Simulation summary

| Crystal | Space group | Case | Method | Result | observed |
|---|---|---|---|---|---|
| TaW2ReP4 | P-6m2 | - | PET-OMat-S (machine-learned potential) | elastic constant C44 164.4 GPa; VRH Poisson's ratio 0.263; longitudinal acoustic velocity (polycrystalline average) 5.693 km s⁻¹; transverse elastic wave velocity in the polycrystal 3.229 km s⁻¹; Debye temperature from elastic constants 435.3 K | - |
| As2CuIn3Se2 | P-4m2, No. 115 | - | SG4 | elastic constant C44 30.17 GPa; VRH Poisson's ratio 0.332; longitudinal acoustic velocity (polycrystalline average) 3.958 km s⁻¹; transverse elastic wave velocity in the polycrystal 1.987 km s⁻¹; Debye temperature from elastic constants 223.7 K | - |
| Au6Ba2MgSi | R-3m, No. 166 | - | DFT-PBEsol | elastic constant C44 15.09 GPa; VRH Poisson's ratio 0.366; longitudinal acoustic velocity (polycrystalline average) 3.047 km s⁻¹; transverse elastic wave velocity in the polycrystal 1.400 km s⁻¹; Debye temperature from elastic constants 163.2 K | - |
| HfTaW2Mo4 | P4/mmm | - | PET-MAD-S 1.6 (machine-learned potential) | elastic constant C44 83.58 GPa; VRH Poisson's ratio 0.295; longitudinal acoustic velocity (polycrystalline average) 4.757 km s⁻¹; transverse elastic wave velocity in the polycrystal 2.564 km s⁻¹; Debye temperature from elastic constants 334.5 K | - |
| Cs2RbSbF6 | R3 | - | PET-MAD-S 1.6 (machine-learned potential) | elastic constant C44 6.94 GPa; maximum zone-centre phonon frequency ω_max of the modelled cell 452.0 cm⁻¹; formation energy referenced to the R3 phases of Rb3SbF6 and Cs3SbF6 -7.390 meV/atom; VRH Poisson's ratio 0.387; longitudinal acoustic velocity (polycrystalline average) 2.810 km s⁻¹; transverse elastic wave velocity in the polycrystal 1.206 km s⁻¹ | - |
| BaMnO6W | P312, No. 149 | - | DFT-r2SCAN | elastic constant C44 35.26 GPa; largest on-site spin moment 2.838 μ_B; VRH Poisson's ratio 0.318; longitudinal acoustic velocity (polycrystalline average) 5.165 km s⁻¹; transverse elastic wave velocity in the polycrystal 2.666 km s⁻¹; Debye temperature from elastic constants 364.7 K | - |
| Al4As5In2Sb | P3m1, No. 156 | - | PET-OMAD-S (machine-learned potential) | elastic constant C44 25.00 GPa; VRH Poisson's ratio 0.290; Vickers hardness (empirical model) 4.344 GPa; longitudinal acoustic velocity (polycrystalline average) 4.644 km s⁻¹; transverse elastic wave velocity in the polycrystal 2.527 km s⁻¹; Debye temperature from elastic constants 284.7 K | - |
| LaSTeTl | R3m, No. 160 | - | PET-MAD-S 1.6 (machine-learned potential) | elastic constant C44 11.79 GPa; VRH Poisson's ratio 0.278; longitudinal acoustic velocity (polycrystalline average) 2.661 km s⁻¹; transverse elastic wave velocity in the polycrystal 1.476 km s⁻¹; Debye temperature from elastic constants 151.3 K | - |
| Hg3Te5Zn2 | I-4m2, No. 119 | - | Stillinger-Weber (force field) | elastic constant C44 17.82 GPa; VRH Poisson's ratio 0.343; longitudinal acoustic velocity (polycrystalline average) 3.062 km s⁻¹; transverse elastic wave velocity in the polycrystal 1.495 km s⁻¹; Debye temperature from elastic constants 158.4 K | - |
| titanium(II) selenide | P-6m2, No. 187 | in the ZrSe lattice | PET-OMat-S (machine-learned potential) | elastic constant C44 55.35 GPa; VRH Poisson's ratio 0.150; longitudinal acoustic velocity (polycrystalline average) 4.827 km s⁻¹; transverse elastic wave velocity in the polycrystal 3.098 km s⁻¹; Debye temperature from elastic constants 371.9 K | - |
| Ag2SeTeTl2 | P-6m2, No. 187 | - | MACE-MPA-0 (machine-learned potential) | elastic constant C44 9.27 GPa; VRH Poisson's ratio 0.347; longitudinal acoustic velocity (polycrystalline average) 2.365 km s⁻¹; transverse elastic wave velocity in the polycrystal 1.143 km s⁻¹; Debye temperature from elastic constants 123.4 K | - |
| Al2CuLiTe4 | I-4, No. 82 | - | PET-MAD-S 1.6 (machine-learned potential) | elastic constant C44 24.98 GPa; VRH Poisson's ratio 0.305; longitudinal acoustic velocity (polycrystalline average) 3.728 km s⁻¹; transverse elastic wave velocity in the polycrystal 1.976 km s⁻¹; Debye temperature from elastic constants 215.2 K | - |
| Ni3Pt4Ru | I4/mmm, No. 139 | - | MACE-MPA-0 (machine-learned potential) | elastic constant C44 119.8 GPa; VRH Poisson's ratio 0.323; longitudinal acoustic velocity (polycrystalline average) 4.819 km s⁻¹; transverse elastic wave velocity in the polycrystal 2.462 km s⁻¹; Debye temperature from elastic constants 342.6 K | - |
| CsKSSe | P3m1, No. 156 | - | DFT-r2SCAN | elastic constant C44 9.84 GPa; VRH Poisson's ratio 0.287; longitudinal acoustic velocity (polycrystalline average) 2.948 km s⁻¹; transverse elastic wave velocity in the polycrystal 1.610 km s⁻¹; Debye temperature from elastic constants 158.8 K | - |
| B4SrTi | P6/mmm, No. 191 | - | MACE-MPA-0 (machine-learned potential) | elastic constant C44 126.2 GPa; VRH Poisson's ratio 0.172; longitudinal acoustic velocity (polycrystalline average) 8.891 km s⁻¹; transverse elastic wave velocity in the polycrystal 5.595 km s⁻¹; Debye temperature from elastic constants 834.9 K | - |
| AlB2-type zirconium boride | - | - | PET-OMAD-S (machine-learned potential) | elastic constant C44 222.7 GPa; VRH Poisson's ratio 0.151; longitudinal acoustic velocity (polycrystalline average) 8.885 km s⁻¹; transverse elastic wave velocity in the polycrystal 5.698 km s⁻¹; Debye temperature from elastic constants 862.7 K | C44 248 GPa (hexagonal), Poisson's ratio 0.144 (AlB2 type), Debye temperature 910 K |
| IrNiP2Y | I-4m2, No. 119 | - | MACE-MPA-0 (machine-learned potential) | elastic constant C44 45.82 GPa; VRH Poisson's ratio 0.359; longitudinal acoustic velocity (polycrystalline average) 4.693 km s⁻¹; transverse elastic wave velocity in the polycrystal 2.198 km s⁻¹; Debye temperature from elastic constants 297.8 K | - |
| LiPtRhSc | F-43m, No. 216 | - | DFT-PBEsol | elastic constant C44 60.61 GPa; VRH Poisson's ratio 0.349; longitudinal acoustic velocity (polycrystalline average) 4.434 km s⁻¹; transverse elastic wave velocity in the polycrystal 2.135 km s⁻¹; Debye temperature from elastic constants 292.4 K | - |
| AlInPSb | P-4m2, No. 115 | in the GaAlPSb lattice | PET-OMAD-S (machine-learned potential) | elastic constant C44 23.02 GPa; VRH Poisson's ratio 0.394; longitudinal acoustic velocity (polycrystalline average) 4.883 km s⁻¹; transverse elastic wave velocity in the polycrystal 2.047 km s⁻¹; Debye temperature from elastic constants 238.2 K | - |
| DyMoO4 | I41/amd | - | MACE-MPA-0 (machine-learned potential) | elastic constant C44 26.17 GPa; VRH Poisson's ratio 0.408 | - |
| As2CsKZn2 | P-3m1, No. 164 | - | BLYP | elastic constant C44 12.88 GPa; VRH Poisson's ratio 0.229; longitudinal acoustic velocity (polycrystalline average) 3.694 km s⁻¹; transverse elastic wave velocity in the polycrystal 2.190 km s⁻¹; Debye temperature from elastic constants 230.8 K | - |
| K3BiF6 | R3 | - | vdW-DF-cx | elastic constant C44 11.27 GPa; maximum zone-centre phonon frequency ω_max of the modelled cell 427.3 cm⁻¹; VRH Poisson's ratio 0.357; longitudinal acoustic velocity (polycrystalline average) 3.587 km s⁻¹; transverse elastic wave velocity in the polycrystal 1.693 km s⁻¹; Debye temperature from elastic constants 210.3 K | - |
| MgCdHg2S4 | P3m1 | - | PET-OMAD-S+D3(BJ) (machine-learned potential) | elastic constant C44 10.31 GPa; VRH Poisson's ratio 0.406; longitudinal acoustic velocity (polycrystalline average) 3.674 km s⁻¹; transverse elastic wave velocity in the polycrystal 1.459 km s⁻¹; Debye temperature from elastic constants 171.3 K | - |
| BaCuSb | P-6m2, No. 187 | - | PET-OMAD-S (machine-learned potential) | elastic constant C44 22.64 GPa; VRH Poisson's ratio 0.248; longitudinal acoustic velocity (polycrystalline average) 3.635 km s⁻¹; transverse elastic wave velocity in the polycrystal 2.105 km s⁻¹; Debye temperature from elastic constants 228.5 K | - |